DFT results

Task: estimate the PBEsol result for rock-salt BaO (Fm-3m).
Answer: orientation-averaged linear thermal expansion coefficient αL(300 K) 15.11 ppm/K, mean Gruneisen parameter ⟨γ⟩ (300 K) 1.874, constant-pressure heat capacity at 300 K 48.32 J/(mol K) and S_298.15 73.70 J/(mol K)
In the lab, BaO (Fm-3m) shows a linear thermal expansion coefficient of 17.8 10⁻⁶/K (mean), a Grüneisen parameter of 1.56, a heat capacity of 11.34 cal/(mol K) (298 K) and a standard entropy of 72.09 J/(mol K) (298.15 K).

Task: estimate the PET-OMAD-S (machine-learned potential) result for B2 MgAu (Pm-3m).
Answer: orientation-averaged linear thermal expansion coefficient αL(300 K) 21.17 ppm/K, mean Gruneisen parameter ⟨γ⟩ (300 K) 2.389, constant-pressure heat capacity at 300 K 49.34 J/(mol K) and S_298.15 81.02 J/(mol K)
Measurements on MgAu (Pm-3m) find a heat capacity of 49.8 J/(mol K) (290 to 373 K, mean over 17-100 C).

Task: estimate the PET-OMAD-S (machine-learned potential) result for CsCl-type MgRh.
Answer: orientation-averaged linear thermal expansion coefficient αL(300 K) 12.58 ppm/K, mean Gruneisen parameter ⟨γ⟩ (300 K) 1.780, constant-pressure heat capacity at 300 K 46.36 J/(mol K) and S_298.15 58.54 J/(mol K)

Task: estimate the LDA result for B1 potassium iodide (KI).
Answer: orientation-averaged linear thermal expansion coefficient αL(300 K) 33.30 ppm/K, mean Gruneisen parameter ⟨γ⟩ (300 K) 1.568, constant-pressure heat capacity at 300 K 51.40 J/(mol K) and S_298.15 101.50 J/(mol K)
As measured, it has a linear thermal expansion coefficient of 40.2 10⁻⁶/K (293 K), a Grüneisen parameter of 1.63 (298 K, thermal expansion), a heat capacity of 52.78 J/(mol K) (298 K) and a standard entropy of 106.32 J/(mol K) (298.15 K).

Q: What does PET-OMAD-S (machine-learned potential) give for Nb2Fe2SbAs (P-4m2)?
A: The orientation-averaged linear thermal expansion coefficient αL(300 K) is 7.308 ppm/K, the mean Gruneisen parameter ⟨γ⟩ (300 K) is 1.593, the constant-pressure heat capacity at 300 K is 138.72 J/(mol K) and the S_298.15 is 167.22 J/(mol K).

Q: What does PET-OMAD-S (machine-learned potential) give for CsCl-type NiGa?
A: The orientation-averaged linear thermal expansion coefficient αL(300 K) is 21.54 ppm/K, the mean Gruneisen parameter ⟨γ⟩ (300 K) is 2.972, the constant-pressure heat capacity at 300 K is 50.26 J/(mol K) and the S_298.15 is 72.68 J/(mol K).
When it is measured, the linear thermal expansion coefficient is 15.7 10⁻⁶/K (293 K, provisional recommended values).

Q: What does PET-OMAD-S (machine-learned potential) give for geikielite (magnesium titanate) (MgTiO3) (R-3, No. 148)?
A: The orientation-averaged linear thermal expansion coefficient αL(300 K) is 8.728 ppm/K, the mean Gruneisen parameter ⟨γ⟩ (300 K) is 1.438, the constant-pressure heat capacity at 300 K is 93.70 J/(mol K) and the S_298.15 is 76.45 J/(mol K).
As measured, MgTiO3 (R-3) has a linear thermal expansion coefficient of 9.2 10⁻⁶/K (313 to 673 K, commercial dielectric ceramic grade), a heat capacity of 91.19 J/(mol K) (298 K) and a standard entropy of 74.52 J/(mol K) (298 K).

Q: What does PET-OMAD-S (machine-learned potential) give for the zirconium tantalum boride Zr2TaB6 (R-3m, No. 166)?
A: The orientation-averaged linear thermal expansion coefficient αL(300 K) is 6.394 ppm/K, the mean Gruneisen parameter ⟨γ⟩ (300 K) is 1.550, the constant-pressure heat capacity at 300 K is 149.58 J/(mol K) and the S_298.15 is 121.32 J/(mol K).

Q: What does PBEsol give for Pt (platinum) (Fm-3m, No. 225)?
A: The orientation-averaged linear thermal expansion coefficient αL(300 K) is 8.262 ppm/K, the mean Gruneisen parameter ⟨γ⟩ (300 K) is 2.572, the constant-pressure heat capacity at 300 K is 25.78 J/(mol K) and the S_298.15 is 40.87 J/(mol K).
As measured, it has a linear thermal expansion coefficient of 8.99 10⁻⁶/K (fcc, 273 to 373 K), a Grüneisen parameter of 2.54 (fcc), a heat capacity of 25.9 J/(mol K) (fcc, 293 K) and a standard entropy of 9.95 cal/(mol K) (Ag type (fcc), 298 K).

Task: estimate the PBEsol result for rock-salt lithium fluoride (LiF) (at a pressure of 20 GPa).
Answer: orientation-averaged linear thermal expansion coefficient αL(300 K) 12.88 ppm/K, mean Gruneisen parameter ⟨γ⟩ (300 K) 1.353, constant-pressure heat capacity at 300 K 35.66 J/(mol K) and S_298.15 24.78 J/(mol K)
Experimentally, LiF (Fm-3m) at ambient pressure has a Grüneisen parameter of 1.6 (low-temperature limit) and a heat capacity of 41.92 J/(mol K) (293 K). Experimentally, LiF (rock-salt, Fm-3m) at ambient pressure has a linear thermal expansion coefficient of 34.2 10⁻⁶/K (bulk value) and a standard entropy of 35.65 J/(mol K) (298 K).

Q: What does PBEsol give for fcc copper (Cu)?
A: The orientation-averaged linear thermal expansion coefficient αL(300 K) is 14.16 ppm/K, the mean Gruneisen parameter ⟨γ⟩ (300 K) is 2.037, the constant-pressure heat capacity at 300 K is 24.24 J/(mol K) and the S_298.15 is 31.25 J/(mol K).
Measurements on it find a linear thermal expansion coefficient of 16.5 10⁻⁶/K (wire), a Grüneisen parameter of 2 (295 K, from tabulated expansion), a heat capacity of 24.44 J/(mol K) (300 K) and a standard entropy of 33.15 J/(mol K) (native copper, 298 K).

Q: What does PBEsol give for rock-salt CsF (Fm-3m)?
A: The orientation-averaged linear thermal expansion coefficient αL(300 K) is 34.62 ppm/K, the mean Gruneisen parameter ⟨γ⟩ (300 K) is 1.769, the constant-pressure heat capacity at 300 K is 51.28 J/(mol K) and the S_298.15 is 92.44 J/(mol K).
When it is measured, the linear thermal expansion coefficient is 32 10⁻⁶/K (NaCl type), the Grüneisen parameter is 1.49 (expansion), the heat capacity is 51.1 J/(mol K) (298.15 K, evaluated compilation) and the standard entropy is 88.28 J/(mol K) (298 K).

Q: What does PBEsol give for cubic BaF2 (Fm-3m)?
A: The orientation-averaged linear thermal expansion coefficient αL(300 K) is 17.98 ppm/K, the mean Gruneisen parameter ⟨γ⟩ (300 K) is 1.682, the constant-pressure heat capacity at 300 K is 71.64 J/(mol K) and the S_298.15 is 95.43 J/(mol K).
In experiments on it, the Grüneisen parameter is 1.57 (high-temperature value, thermal expansion), the heat capacity is 71.21 J/(mol K) (fluorite, 298 K) and the standard entropy is 96 J/(mol K) (298 K).

Task: estimate the PBEsol result for the Ru-Ga compound RuGa (R-3m, No. 166).
Answer: orientation-averaged linear thermal expansion coefficient αL(300 K) 10.17 ppm/K, mean Gruneisen parameter ⟨γ⟩ (300 K) 2.342, constant-pressure heat capacity at 300 K 49.20 J/(mol K) and S_298.15 66.34 J/(mol K)

Q: What does PBEsol give for rock-salt sodium chloride (NaCl) (Fm-3m, No. 225)?
A: The orientation-averaged linear thermal expansion coefficient αL(300 K) is 37.75 ppm/K, the mean Gruneisen parameter ⟨γ⟩ (300 K) is 1.633, the constant-pressure heat capacity at 300 K is 50.48 J/(mol K) and the S_298.15 is 71.80 J/(mol K).
Measurements on it find a linear thermal expansion coefficient of 40.4 10⁻⁶/K (295 K, compiled room-temperature measurements), a Grüneisen parameter of 1.59 (300 K), a heat capacity of 50.5 J/(mol K) (298 K) and a standard entropy of 17.2 cal/(mol K) (298 K, heat capacity integration).

Q: What does PBEsol give for the Co-Os-Al compound CoOsAl2 (P4/mmm, No. 123)?
A: The orientation-averaged linear thermal expansion coefficient αL(300 K) is 7.836 ppm/K, the mean Gruneisen parameter ⟨γ⟩ (300 K) is 1.761, the constant-pressure heat capacity at 300 K is 90.56 J/(mol K) and the S_298.15 is 100.40 J/(mol K).

Q: What does PBEsol give for zinc-blende GaP (F-43m) (at 8 GPa)?
A: The orientation-averaged linear thermal expansion coefficient αL(300 K) is 2.257 ppm/K, the constant-pressure heat capacity at 300 K is 42.54 J/(mol K) and the S_298.15 is 50.64 J/(mol K).
When GaP (F-43m) at ambient pressure is measured, the standard entropy is 53.2 J/(mol K) (298 K). When GaP (zincblende, F-43m) is measured, the linear thermal expansion coefficient is 5.3 10⁻⁶/K (single crystal, 300 K, n-type, 1-8e16 cm-3). When GaP (zincblende, F-43m) at ambient pressure is measured, the heat capacity is 44.1 J/(mol K) (298.15 K).

Q: What does PBEsol give for the Li-Mg compound LiMg7 (P-6m2, No. 187)?
A: The orientation-averaged linear thermal expansion coefficient αL(300 K) is 23.78 ppm/K, the mean Gruneisen parameter ⟨γ⟩ (300 K) is 1.405, the constant-pressure heat capacity at 300 K is 194.00 J/(mol K) and the S_298.15 is 243.92 J/(mol K).

Task: estimate the PBEsol result for B2 YCu.
Answer: orientation-averaged linear thermal expansion coefficient αL(300 K) 12.87 ppm/K, mean Gruneisen parameter ⟨γ⟩ (300 K) 1.463, constant-pressure heat capacity at 300 K 50.34 J/(mol K) and S_298.15 86.08 J/(mol K)

Q: What does PBE give for rock-salt ZnO (Fm-3m)?
A: The orientation-averaged linear thermal expansion coefficient αL(300 K) is 16.44 ppm/K, the mean Gruneisen parameter ⟨γ⟩ (300 K) is 2.316, the constant-pressure heat capacity at 300 K is 45.20 J/(mol K) and the S_298.15 is 50.82 J/(mol K).
Experiment gives ZnO (Fm-3m) a linear thermal expansion coefficient of 15.9 10⁻⁶/K (nanostructure, 298 K, X-ray powder diffraction). Experiment gives ZnO (P63mc) a Grüneisen parameter of 0.81 and a standard entropy of 43.67 J/(mol K) (298 K). Experiment gives ZnO (zincite, P63mc) a heat capacity of 40.25 J/(mol K) (298 K).

Task: estimate the PET-OMAD-S (machine-learned potential) result for the Os-Al compound OsAl2 (I4/mmm, No. 139).
Answer: orientation-averaged linear thermal expansion coefficient αL(300 K) 7.806 ppm/K, mean Gruneisen parameter ⟨γ⟩ (300 K) 1.672, constant-pressure heat capacity at 300 K 65.70 J/(mol K) and S_298.15 71.16 J/(mol K)

Task: estimate the PBE result for rock-salt rubidium iodide (RbI).
Answer: orientation-averaged linear thermal expansion coefficient αL(300 K) 46.29 ppm/K, mean Gruneisen parameter ⟨γ⟩ (300 K) 1.666, constant-pressure heat capacity at 300 K 53.04 J/(mol K) and S_298.15 121.82 J/(mol K)
Measurements on it find a linear thermal expansion coefficient of 39 10⁻⁶/K (rocksalt, 293 K), a Grüneisen parameter of 1.51 (NaCl structure, 298 K, thermal expansion data), a heat capacity of 51.86 J/(mol K) (rock salt, single crystal, 298 K) and a standard entropy of 118 J/(mol K) (cubic, 298 K).

Task: estimate the PBEsol result for L12 AgPt3 (Pm-3m).
Answer: orientation-averaged linear thermal expansion coefficient αL(300 K) 9.347 ppm/K, mean Gruneisen parameter ⟨γ⟩ (300 K) 2.522, constant-pressure heat capacity at 300 K 100.76 J/(mol K) and S_298.15 157.32 J/(mol K)

Q: What does PET-OMAD-S (machine-learned potential) give for BSb (boron antimonide) (F-43m, No. 216)?
A: The orientation-averaged linear thermal expansion coefficient αL(300 K) is 4.821 ppm/K, the mean Gruneisen parameter ⟨γ⟩ (300 K) is 0.818, the constant-pressure heat capacity at 300 K is 37.82 J/(mol K) and the S_298.15 is 43.08 J/(mol K).

Q: What does PBEsol give for CaPb3Te4 (Pm-3m)?
A: The orientation-averaged linear thermal expansion coefficient αL(300 K) is 17.96 ppm/K, the mean Gruneisen parameter ⟨γ⟩ (300 K) is 1.937, the constant-pressure heat capacity at 300 K is 202.80 J/(mol K), the S_298.15 is 411.04 J/(mol K) and the linear birefringence (e-ray index minus o-ray index) is 0.000.

Q: What does PBEsol give for NiOs3Al4 (Im-3m)?
A: The orientation-averaged linear thermal expansion coefficient αL(300 K) is 7.726 ppm/K, the mean Gruneisen parameter ⟨γ⟩ (300 K) is 1.886, the constant-pressure heat capacity at 300 K is 183.28 J/(mol K) and the S_298.15 is 215.52 J/(mol K).

Task: estimate the PBEsol result for hexagonal niobium diboride (NbB2).
Answer: orientation-averaged linear thermal expansion coefficient αL(300 K) 5.589 ppm/K, mean Gruneisen parameter ⟨γ⟩ (300 K) 1.699, constant-pressure heat capacity at 300 K 49.44 J/(mol K) and S_298.15 39.09 J/(mol K)
Measurements on NbB2 (P6/mmm) find a linear thermal expansion coefficient of 8 10⁻⁶/K (300 to 1300 K), a heat capacity of 48 J/(mol K) (hexagonal) and a standard entropy of 37.4 J/(mol K) (hexagonal, 298 K).

Task: estimate the PET-OMAD-S (machine-learned potential) result for Sc4As3P (Pm-3m, No. 221).
Answer: orientation-averaged linear thermal expansion coefficient αL(300 K) 9.649 ppm/K, mean Gruneisen parameter ⟨γ⟩ (300 K) 1.354, constant-pressure heat capacity at 300 K 186.08 J/(mol K) and S_298.15 227.20 J/(mol K)

Task: estimate the PBEsol result for the zirconium tantalum carbide Zr3TaC4 (Pm-3m, No. 221).
Answer: orientation-averaged linear thermal expansion coefficient αL(300 K) 5.874 ppm/K, mean Gruneisen parameter ⟨γ⟩ (300 K) 1.806, constant-pressure heat capacity at 300 K 152.16 J/(mol K) and S_298.15 141.28 J/(mol K)

Task: estimate the PET-OMAD-S (machine-learned potential) result for the tin silicide Sn5Si3 (P-43m, No. 215).
Answer: orientation-averaged linear thermal expansion coefficient αL(300 K) 2.773 ppm/K, mean Gruneisen parameter ⟨γ⟩ (300 K) 0.325, constant-pressure heat capacity at 300 K 184.16 J/(mol K) and S_298.15 284.88 J/(mol K)

Task: estimate the PET-OMAD-S (machine-learned potential) result for BaSr3 (Fm-3m).
Answer: orientation-averaged linear thermal expansion coefficient αL(300 K) 27.74 ppm/K, mean Gruneisen parameter ⟨γ⟩ (300 K) 1.113, constant-pressure heat capacity at 300 K 101.64 J/(mol K) and S_298.15 225.24 J/(mol K)

Q: What does PET-OMAD-S (machine-learned potential) give for rock-salt sodium iodide (NaI)?
A: The orientation-averaged linear thermal expansion coefficient αL(300 K) is 44.45 ppm/K, the mean Gruneisen parameter ⟨γ⟩ (300 K) is 1.694, the constant-pressure heat capacity at 300 K is 52.34 J/(mol K) and the S_298.15 is 99.26 J/(mol K).
In experiments on it, the linear thermal expansion coefficient is 44.7 10⁻⁶/K (300 K), the Grüneisen parameter is 1.74, the heat capacity is 12.48 cal/(mol K) (298 K) and the standard entropy is 98.5 J/(mol K) (298 K).